Compound	Space group	System	Method	Result	lab value
Cd2ZrO4	Pbam	-	SevenNet-l3i5 (machine-learned potential)	lowest optical phonon frequency at Γ (imaginary shown as negative) 53.36 cm⁻¹	-
rutile MnF<sub>2</sub>	P4<sub>2</sub>/mnm, No. 136	-	DFT-PBEsol	orientation-averaged shear modulus G 27.5 GPa; tensile modulus (isotropic) 75.3 GPa; isotropic Poisson ratio ν 0.367; C11 106 GPa; C12 85.7 GPa; C13 78.4 GPa	shear modulus = 30 GPa (single crystal, Voigt-Reuss-Hill average of measured single-crystal constants), Poisson's ratio = 0.341 (rutile, 300 K, Hill average of single-crystal constants, pulse ultrasonic), C11 = 102.4 GPa (rutile, single crystal, 300 K, ultrasonic velocity), C12 = 82 GPa (single crystal, 200 K, ultrasonic velocity), C13 = 70.9 GPa (295 K, average of earlier room-temperature measurements)
orthorhombic yttrium cobalt silicide Y<sub>3</sub>Co<sub>2</sub>Si<sub>7</sub>	Amm2, No. 38	-	DFT (r2SCAN)	wavelength of the reflectance dip 690 nm; dip reflectivity R<sub>dip</sub> 50 %	-
orthorhombic intermetallic Hf<sub>2</sub>Zn<sub>3</sub>Ga	Fmmm, No. 69	-	DFT (r2SCAN)	shortest Zn–Zn distance 2.44 Å; closest Zn–Ga contact distance 2.47 Å; closest Hf–Zn contact distance 2.90 Å; closest Hf–Ga contact distance 2.92 Å	-
hexagonal Fe<sub>3</sub>Ge	-	-	PBEsol+DMFT	long-time d-shell moment in the paramagnet (maximum over sites) 1.325 μB; maximum short-time (τ = 0) d-shell moment 2.112 μB; mass enhancement factor 3.321	-
orthorhombic S2 Se2 Tl3 V1	Fmm2, No. 42	-	PET-OMat-S (machine-learned potential)	E<sub>form</sub> -0.59 eV atom⁻¹	-
tetragonal barium phosphide Ba<sub>2</sub>P	I4/mmm, No. 139	-	DFT (r2SCAN)	volume 35.8 Å^3/atom	-
Sr2GaSiP	P21/m	at 300 K	r2SCAN+rVV10	median v<sub>g</sub> of heat-carrying phonons along the κ<sub>max</sub> direction 1.9 km/s; median relaxation time τ of the heat carriers in the direction of maximum thermal conductivity 8.9 ps	-